Calculated properties

r²SCAN run on CaRh2In [P4/mmm] finished: E_hull = 53 meV atom⁻¹, cohesive energy Ec = 4.33 eV atom⁻¹, N(EF) = 0.39 per eV per atom, unrenormalised electronic heat capacity coefficient = 3.68 mJ/(mol K²), mass per unit volume = 8.55 g/cm³
r²SCAN run on Be2NpSi2 [P4/nmm] finished: cohesive energy Ec = 4.60 eV atom⁻¹, N(EF) = 0.33 per eV per atom, unrenormalised electronic heat capacity coefficient = 3.90 mJ/(mol K²), mass per unit volume = 7.20 g/cm³, formation energy per atom including spin-orbit coupling = -0.323 eV atom⁻¹
r²SCAN run on Sn2Al2Ba3 [Immm] finished: S_vib(50 K) = 55.3 J/(mol K), S_vib(100 K) = 135.1 J/(mol K), S_vib(200 K) = 239.4 J/(mol K), S_vib(298 K) = 305.2 J/(mol K), S_vib(600 K) = 424.9 J/(mol K), S_vib(1000 K) = 513.1 J/(mol K)
PBEsol+DMFT run on CoRu2Sc3 [Cmmm] finished: Sommerfeld coefficient γ = 10.272 mJ/(mol K²)
r2SCAN+rVV10 run on Sn2Cd2As3P [C2] finished: isochoric heat capacity CV at T = 50 K = 73.6 J/(mol K), isochoric heat capacity CV at T = 100 K = 131.2 J/(mol K), isochoric heat capacity CV at T = 200 K = 175.2 J/(mol K), isochoric heat capacity CV at T = 298 K = 188.0 J/(mol K), isochoric heat capacity CV at T = 600 K = 196.8 J/(mol K), isochoric heat capacity CV at T = 1000 K = 198.4 J/(mol K)
r2SCAN+rVV10 run on ZnCd2Se2S [Cmc21] finished: isochoric heat capacity CV at T = 50 K = 56.4 J/(mol K), isochoric heat capacity CV at T = 100 K = 100.2 J/(mol K), isochoric heat capacity CV at T = 200 K = 132.6 J/(mol K), isochoric heat capacity CV at T = 298 K = 141.6 J/(mol K), isochoric heat capacity CV at T = 600 K = 147.6 J/(mol K), isochoric heat capacity CV at T = 1000 K = 148.8 J/(mol K)
r²SCAN run on La7Pd3 [P63mc] finished: superconducting gap Δ = 0.48 meV, relative spread of SC gap values = 17 %, London magnetic penetration depth = 140 nm, coherence length ξ = 51 nm, electronic specific heat coefficient γ including electron-phonon enhancement = 40 mJ/(K² mol of formula units), N_↑(EF) + N_↓(EF) = 0.93 per eV per atom; vs measured: Sommerfeld coefficient 50.2 mJ/(mol K²) (above 1.45 K, from the normal-state heat capacity, on a polycrystal)
r²SCAN run on Ga3Ir2RhTi3 [P-62m] finished: E_hull = 0.0 meV atom⁻¹, cohesive energy Ec = 5.57 eV atom⁻¹, N(EF) = 0.15 per eV per atom, unrenormalised electronic heat capacity coefficient = 3.15 mJ/(mol K²), mass per unit volume = 10.4 g/cm³, formation energy per atom including spin-orbit coupling = -0.872 eV atom⁻¹
r²SCAN run on Pd2Mg2Y [I4/mmm] finished: E_hull = 73 meV atom⁻¹, cohesive energy Ec = 3.78 eV atom⁻¹, N(EF) = 0.45 per eV per atom, unrenormalised electronic heat capacity coefficient = 5.30 mJ/(mol K²), mass per unit volume = 5.79 g/cm³
r²SCAN run on HfMo2Al2 [P4/mbm] finished: E_hull = 84 meV atom⁻¹, cohesive energy Ec = 5.25 eV atom⁻¹, N(EF) = 0.31 per eV per atom, unrenormalised electronic heat capacity coefficient = 3.70 mJ/(mol K²), mass per unit volume = 8.61 g/cm³, formation energy per atom including spin-orbit coupling = -0.293 eV atom⁻¹
r²SCAN run on full-Heusler GaNbNi2 finished: isochoric heat capacity CV at T = 50 K = 33.2 J/(mol K), isochoric heat capacity CV at T = 100 K = 68.0 J/(mol K), isochoric heat capacity CV at T = 200 K = 89.6 J/(mol K), isochoric heat capacity CV at T = 298 K = 94.8 J/(mol K), isochoric heat capacity CV at T = 600 K = 98.4 J/(mol K), isochoric heat capacity CV at T = 1000 K = 99.2 J/(mol K)
r²SCAN run on Pd-doped Ag3Sn (Pd on 4/18 Ag sites) (remark: it fails the test of stability) finished: relative formation volume = -6.75 %, energy of formation ΔEf = -0.142 eV/atom, signed distance to the convex hull of competing phases (negative if stable) = 0.058 eV/atom